{"compound": "Nb₄Ta₅", "space_group": "Fmmm, #69", "system": "-1.5% [010] uniaxial strain", "method": "PET-OMAD-S (machine-learned potential)", "volume [Å³/atom]": 17.6}
{"compound": "PdSc₆Ge₂", "space_group": "P6̄2m, #189", "method": "r²SCAN", "volume [Å³/atom]": 20.8}
{"compound": "PbCrO4", "space_group": "P21/c", "method": "rev-vdW-DF2", "volume [Å³/atom]": 14.8, "measured": "volume = 14.67 Å³/atom (diffraction)"}
{"compound": "antimony sulfobromide", "space_group": "Pnma, #62", "method": "optB88-vdW", "volume [Å³/atom]": 27.4, "measured": "volume = 26.18 Å³/atom (diffraction)"}